Simulation summary

Experimentally, InAs (F-43m) at ambient pressure has a longitudinal speed of sound of 4.2 km/s and a transverse speed of sound of 2.35 km/s. Experimentally, InAs (sphalerite, F-43m) at ambient pressure has a Debye temperature of 249 K (0 K).
Task: estimate the GGA-PBEsol result for zinc-blende InAs (space group F-43m) (at 4.5 GPa).
Answer: polycrystalline longitudinal sound velocity 4.311 km s⁻¹, polycrystalline shear wave velocity 2.083 km s⁻¹ and elastic-constant Debye temperature TD 234.2 K

Q: What does MACE-MPA-0 (machine-learned potential) give for spinel ZnIn2O4 (space group Fd-3m)?
A: The polycrystalline longitudinal sound velocity is 5.722 km s⁻¹, the polycrystalline shear wave velocity is 2.977 km s⁻¹ and the elastic-constant Debye temperature TD is 419.5 K.

Q: What does GGA-PBEsol give for InBN2 (space group P-4m2) (+0.5% biaxial strain in the (110) plane)?
A: The polycrystalline longitudinal sound velocity is 7.561 km s⁻¹, the polycrystalline shear wave velocity is 4.214 km s⁻¹ and the elastic-constant Debye temperature TD is 650.1 K.

Q: What does GGA-PBEsol give for antifluorite Li2S (+4.5% shear strain between [110] and [001])?
A: The polycrystalline longitudinal sound velocity is 7.159 km s⁻¹, the polycrystalline shear wave velocity is 4.450 km s⁻¹ and the elastic-constant Debye temperature TD is 591.3 K.

Experiment gives unstrained InP (F-43m) a Debye temperature of 322 K (calorimetric, low-temperature specific heat). Experiment gives unstrained InP (zincblende, F-43m) a longitudinal speed of sound of 5.13 km/s (300 K) and a transverse speed of sound of 3.1 km/s (300 K).
Task: estimate the GGA-PBEsol result for zinc-blende InP (+1% biaxial strain in the (110) plane).
Answer: polycrystalline longitudinal sound velocity 4.729 km s⁻¹, polycrystalline shear wave velocity 2.606 km s⁻¹ and elastic-constant Debye temperature TD 292.8 K

In the lab, CdS (P63mc) shows a longitudinal speed of sound of 4.25 km/s (single crystal, low temperature, resonant Brillouin scattering). In the lab, CdS (hexagonal, point group 6mm, P63mc) shows a transverse speed of sound of 1800 m/s (single crystal, shear mode). In the lab, CdS (wurtzite, P63mc) shows a Debye temperature of 219 K (0 K).
Q: What does Stillinger-Weber (force field) give for zinc-blende CdS (space group F-43m)?
A: The polycrystalline longitudinal sound velocity is 4.913 km s⁻¹, the polycrystalline shear wave velocity is 2.937 km s⁻¹ and the elastic-constant Debye temperature TD is 331.6 K.

Q: What does GGA-PBEsol give for InGaAlAs3 (space group Imm2)?
A: The polycrystalline longitudinal sound velocity is 4.769 km s⁻¹, the polycrystalline shear wave velocity is 2.670 km s⁻¹ and the elastic-constant Debye temperature TD is 304.6 K.

Experimentally, PbS (Fm-3m) has a longitudinal speed of sound of 3460 m/s (NaCl type), a transverse speed of sound of 2.049 km/s (295 K, Voigt-Reuss-Hill average of measured elastic constants) and a Debye temperature of 229 K (from elastic constants).
Task: estimate the DFT-LDA result for galena (PbS) (space group Fm-3m).
Answer: polycrystalline longitudinal sound velocity 3.741 km s⁻¹, polycrystalline shear wave velocity 2.089 km s⁻¹ and elastic-constant Debye temperature TD 236.6 K